Calculated properties

amorphous Sb55Ge13Te32
functional: r2SCAN with HSE06's shift
remark: a learned potential made the glass; this method failed a lab check: Tauc gap, between like materials
calculated Tauc gap: 0.362 eV

Ca₄YIn₅ [P4/mmm]
functional: r2SCAN
volume: 28 Å³ per atom

Au(110) (Fm-3m) on ZrOS(110) (P2₁3)
functional: r2SCAN+rVV10
shortest distance across: 2.43 Å
interface dipole: 0.195 eV

a-Si-N-O (40 at.% N and 20 at.% O, balance Si), Hf substituting for Si (HfSi), mean over sites
functional: HSE06
remark: this method failed its lab check in oxides; a learned potential made the glass
transition level above valence band (0/-1): 3.87 eV
transition level below conduction band (0/-1): 0.82 eV

Cu₆TaNbTe₈ [P-4m2]
functional: r2SCAN+rVV10 shifted to the HSE06 gap
calculated onset above band gap: 0.58 eV
onset of direct absorption at 10 per μm: 2.36 eV
direct absorption at 589 nm: 0.31 per μm
efficiency of an ideal solar cell 0.5 μm thick by direct absorption: 14.0 %

NbVF6 [P-1]
functional: r2SCAN+U shifted to the HSE06 gap
calculated onset above band gap: 0.06 eV
onset of direct absorption at 10 per μm: 1.96 eV
direct absorption at 589 nm: 3.4 per μm
efficiency of an ideal solar cell 0.5 μm thick by direct absorption: 20.3 %

MgPt(BO₃)₂ [R-3], at 300 K
functional: r2SCAN
lattice thermal conductivity (a): 32 W/(m K)
lattice thermal conductivity (b): 32 W/(m K)
lattice thermal conductivity (c): 16 W/(m K)

C40 VSi2 [P6422], (0001) surface
functional: r2SCAN
work function: 4.0 eV
measured: VSi2 (P6222): work function = 3.2 eV (298 K)

Mg₃CdTe₂S₂ [Cmm2]
functional: N12-SX
calculated band gap: 2.3 eV

Ca₃RuGa₃ [C2/m]
functional: r2SCAN
shear modulus: 25.6 GPa
Young's modulus: 65.1 GPa
Poisson ratio: 0.27
density: 4.34 g/cm³
hydrostatic bulk modulus: 47.5 GPa
universal anisotropy index: 0.47

Tb₂Au₅F₂₁ [P-1]
functional: r2SCAN
volume: 15 Å³ per atom
measured: volume = 15.35 Å³/atom (diffraction)

SrMgZn(001) slab [P4/nmm], 8.0 Å film
functional: r2SCAN+rVV10+SOC
surface energy: 0.5 J/m²